Crystal, Space group, System, Theory, Result, experimental value
Pt6NbLi, P4/mmm, -, DFT (r2SCAN), calculated band gap with spin-orbit coupling 0.00 eV, -
shandite-type Sn2Ni3S2, R-3m, -, hybrid DFT (HSE06), calculated band gap with spin-orbit coupling 0.00 eV, "band gap = 0 eV (metallic, no gap)"
InAu3, I4/mmm, -, DFT (r2SCAN), calculated band gap with spin-orbit coupling 0.00 eV, -
AuSc3N, Imma, -, DFT (r2SCAN), calculated band gap with spin-orbit coupling 0.00 eV, -
HfSe, P-6m2, -, DFT (r2SCAN), calculated band gap with spin-orbit coupling 0.00 eV, -
Ga3AuNi4, P4/mmm, -, DFT (r2SCAN), calculated band gap with spin-orbit coupling 0.00 eV, -
Sn23Sr7Sb2O32, P1, -, hybrid DFT (HSE06), calculated band gap with spin-orbit coupling 1.33 eV; density 5.63 g/cm³; energy above competing phases 123 meV/atom, -
Pu2MnNa3Te6, C2/m, -, r2SCAN+rVV10, calculated band gap with spin-orbit coupling 0.00 eV, -
In0.111Ga0.889As, F-43m, random alloy, hybrid DFT (HSE06), calculated band gap with spin-orbit coupling 1.17 eV; calculated gap bowing 0.61 eV, -
Sc4IrCu3, R-3m, -, DFT (r2SCAN), calculated band gap with spin-orbit coupling 0.00 eV, -
SnLa4PS2, P2/m, -, r2SCAN+rVV10, calculated band gap with spin-orbit coupling 0.00 eV, -
Sr2Ag2BiP, P3m1, -, r2SCAN+rVV10, calculated band gap with spin-orbit coupling 0.00 eV, -
YLa3Cs4S8, R-3m, -, hybrid DFT (HSE06), calculated band gap with spin-orbit coupling 3.17 eV, -
Ta3InSe6, P63/mcm, -, hybrid DFT (HSE06), calculated band gap with spin-orbit coupling 0.00 eV, -
BiGe4Te5, Immm, -, r2SCAN+rVV10, calculated band gap with spin-orbit coupling 0.00 eV, -
InCu4Lu3Ba6O10Se4, Cm, -, hybrid DFT (HSE06), calculated band gap with spin-orbit coupling 2.59 eV, -
ZnPt8, I4/mmm, -, DFT (r2SCAN), calculated band gap with spin-orbit coupling 0.00 eV, -
In0.111Al0.889Sb, F-43m, random alloy, hybrid DFT (HSE06), calculated band gap with spin-orbit coupling 1.53 eV; calculated least direct gap 2.08 eV; calculated gap bowing 0.21 eV, -
SnAl2Rb2Si, P4mm, -, hybrid DFT (HSE06), calculated band gap with spin-orbit coupling 0.00 eV, -
PuMgSr2O6, P21/c, -, hybrid DFT (HSE06), calculated band gap with spin-orbit coupling 3.53 eV, -
PaNiCaS4, P21/m, -, hybrid DFT (HSE06), calculated band gap with spin-orbit coupling 0.00 eV, -
PdZr7W16O64, R3, -, hybrid DFT (HSE06), calculated band gap with spin-orbit coupling 3.44 eV, -
NbSnSe2, P63/mmc, -, hybrid DFT (HSE06), calculated band gap with spin-orbit coupling 0.00 eV, -
Nb4SnGeB2, P-6m2, -, DFT (r2SCAN), calculated band gap with spin-orbit coupling 0.00 eV, -
TaAmO2N, Ama2, -, DFT (r2SCAN), calculated band gap with spin-orbit coupling 0.00 eV, -
Cr4W5V, P4/mmm, -, DFT (r2SCAN), calculated band gap with spin-orbit coupling 0.00 eV, -
Zn3W2V4C3, C2/c, -, DFT (r2SCAN), calculated band gap with spin-orbit coupling 0.00 eV, -
GaZn2AuSr, I4mm, -, DFT (r2SCAN), calculated band gap with spin-orbit coupling 0.00 eV, -
MoWSc2C3, Cm, -, DFT (r2SCAN), calculated band gap with spin-orbit coupling 0.00 eV, -
Ir2Ni8Mo, P-1, -, DFT (r2SCAN), calculated band gap with spin-orbit coupling 0.00 eV, -
Au4Pd4Zr, I4/mmm, -, DFT (r2SCAN), calculated band gap with spin-orbit coupling 0.00 eV, -
Ru2SrSb2, I4/mmm, -, hybrid DFT (HSE06), calculated band gap with spin-orbit coupling 0.00 eV, -